DFT results

Within DFT-r2SCAN, the InNiTh(10-10) surface (space group No. 189) (top layer In, then Ni) is found to have a vacuum work function of 4.22 eV.

The (010) surface of EuCl2 (space group Pnma) (4.4 Å film) was studied in HSE03, where its E_vac − E_CBM equals 1.99 eV.

TaCrScO6 (space group No. 102) was studied in r2SCAN+U, where its Curie point temperature equals 37 K, its mean-field ordering temperature equals 48 K, its Curie–Weiss temperature equals 48 K, its magnon band width equals 21 meV, its magnon stiffness constant D equals 54 meV Å² and its magnetic exchange stiffness (A_ex) equals 0.43 pJ/m.

BiSn2Pd8 (space group No. 12) was studied in DFT-r2SCAN, where its average partial charge on palladium by Bader partitioning equals -0.28 e, its average partial charge on tin by Bader partitioning equals 0.83 e and its average partial charge on bismuth by Bader partitioning equals 0.57 e.

When PtFe (P4/mmm) is measured, the ordered moment is 2.8 μB (for Fe, by neutron diffraction, on a bulk sample). Within HSE06+D3, L10 PtFe (space group No. 123) is found to have a site-resolved spin magnetic moment of Fe of 3.46 μ_B and a site-resolved spin magnetic moment of Pt of 0.35 μ_B.

Within r2SCAN+rVV10 with HSE06 band edges, a Se-site vacancy in CdAg2GeTe2Se2 (space group No. 5) (at the allowed chemical potentials that minimize its formation energy) is found to have a ΔE_f(q = 0) with the Fermi energy at the VBM of 1.49 eV.

amorphous Sn15Ge12Se73 was studied in r2SCAN+rVV10 (remark: a learned potential made the glass; this method failed its lab check; its conductivities tend to be low), where its AF thermal conductivity at 100 K equals 0.127 W/mK, its AF thermal conductivity at 150 K equals 0.134 W/mK, its AF thermal conductivity at 200 K equals 0.137 W/mK, its AF thermal conductivity at 250 K equals 0.138 W/mK, its AF thermal conductivity at 400 K equals 0.140 W/mK and its AF thermal conductivity at 500 K equals 0.140 W/mK.

Within r2SCAN+rVV10, amorphous In64Sn29Ga7 oxide (remark: a learned potential made the glass) is found to have a site-averaged Ga Born charge of 3.04 e, a site-averaged In Born charge of 3.29 e, a site-averaged O Born charge of -2.12 e and a site-averaged Sn Born charge of 4.01 e.

Within r2SCAN+rVV10, Sn2InSe3 (space group No. 139) is found to have an indium 5s density of states at the Fermi energy per eV per indium atom of 0.45, an indium 5p density of states at the Fermi energy per eV per indium atom of 0.13, a tin 5s density of states at the Fermi energy per eV per tin atom of 0.027, a tin 5p density of states at the Fermi energy per eV per tin atom of 0.083 and a selenium 4p density of states at the Fermi energy per eV per selenium atom of 0.16.

Within r2SCAN + spin-orbit coupling, mobile holes (h⁺) in TiHf3Sr4O12 (space group No. 2) is found to have an absolute Seebeck coefficient S(T = 900 K) at doping level N = 1e+18 cm⁻³ of 874 uV/K, an absolute Seebeck coefficient S(T = 900 K) at doping level N = 1e+19 cm⁻³ of 675 uV/K, an absolute Seebeck coefficient S(T = 900 K) at doping level N = 1e+20 cm⁻³ of 477 uV/K and an absolute Seebeck coefficient S(T = 900 K) at doping level N = 1e+21 cm⁻³ of 281 uV/K.

Ca6LaTe8 (space group Fm-3m) was studied in r2SCAN+rVV10, where its elastic stiffness constant C11 equals 76.4 GPa, its elastic stiffness constant C12 equals 14.9 GPa and its elastic stiffness constant C44 equals 11.4 GPa.

K3U3VSe8 (space group R-3m) was studied in r2SCAN+rVV10, where its uranium 6d density of states at the Fermi energy per eV per uranium atom equals 0.17, its uranium 5f density of states at the Fermi energy per eV per uranium atom equals 0.81, its vanadium 3d density of states at the Fermi energy per eV per vanadium atom equals 0.20 and its selenium 4p density of states at the Fermi energy per eV per selenium atom equals 0.051.